Simulation summary

- RhPt2ZnO6 in Cmmm: HSE calculated band gap 0.0 eV
- Ag2CuY3 in P4/mmm: r²SCAN calculated band gap 0.0 eV
- AuPd3Ta4 in Pm, +1% (100) biaxial strain, out-of-plane dimension fixed: HSE calculated band gap 0.0 eV
- Cs2P2SO5 in Imm2, +2% biaxial strain in the (001) plane, other dimensions held: HISS calculated band gap 6.2 eV
- Si6As8Se3 in P31m, start: r²SCAN: GW (G0W0 from r2SCAN) calculated band gap 1.4 eV
- 211 MAX phase AlTa2C, -3% (11-20) biaxial strain, out-of-plane dimension fixed: HSE calculated band gap 0.0 eV [measured: unstrained AlTa2C (211 MAX phase, P63/mmc): band gap 0 eV (a metal, no gap)]
- Cs3At2Br in P-3m1: HSE calculated band gap 4.2 eV
- BiNa5Te4 in Immm: HSE calculated band gap 1.5 eV
- Ga4NP2As in R3m: r2SCAN0 calculated band gap 0.5 eV
- U6CN5 in C2/m: HSE calculated band gap 0.0 eV
- CaCs2SiTe4 in I-42m: HSE calculated band gap 2.5 eV
- CoNiTe2 in Ibam: HSE calculated band gap 0.0 eV
- ZnCr2N in P6_3/mmc: HSE calculated band gap 0.0 eV
- C4H8N10O2 in P-1: r2SCAN+rVV10 calculated band gap 2.2 eV
- ScAsS3 in Pnma: HSE calculated band gap 1.6 eV
- GaCdPS in R3m: HSE06+D3 calculated band gap 2.3 eV
- monoclinic GaTe in C2/m: r2SCAN+D3(BJ) calculated band gap 1.3 eV [measured: band gap 1.66 eV (layered, 300 K)]
- Ga5Mo in I4/m: r²SCAN calculated band gap 0.0 eV
- NaGdRe4O16·4H2O in P-4n2: HSE calculated band gap 5.8 eV
- Os3K2O5Cl7 in C2/c: r²SCAN calculated band gap 0.0 eV
- ordered Mg0.2Hg0.8Te in I-4: HSE calculated band gap 0.6 eV
- Ni7Pt5 in C222: HSE calculated band gap 0.0 eV
- KCO in I4/mmm: r²SCAN calculated band gap 2.9 eV
- Ga2Hf6C in P4/mmm: MS2 calculated band gap 0.0 eV
- rock-salt CaS: GW (G0W0 from r2SCAN) calculated band gap 4.5 eV [measured: band gap 4.52 eV (cubic, single crystal, indirect, optical absorption)]
- Nb7Sn in I4/mmm: SCAN calculated band gap 0.0 eV
- Nb2MgSr3O9 in P-3m1: GW (G0W0 from r2SCAN) calculated band gap 4.8 eV
- ilmenite-type MgGeO3 in R-3: HSE06@PBE calculated band gap 5.9 eV [measured: MgGeO3 (Pbca): optical gap 5.68 eV (polycrystal, 295 K, diffuse reflectance)]
- ordered Mg0.5Zn0.5O in P-4m2, under 15 GPa pressure: DD-r2SCANH calculated band gap 5.2 eV [measured: Mg0.5Zn0.5O (alloy): band gap 4.5 eV (film, metastable solid solution)]
- Pd4PtNiMg6 in I4/mmm, uniaxial strain ∥ [001]: +1.6%: r2SCAN+SOC calculated band gap 0.0 eV
- In3Sc4N7 in R3m: HSE calculated band gap 1.9 eV
- FeSiF6 in P-1: HSE calculated band gap 4.3 eV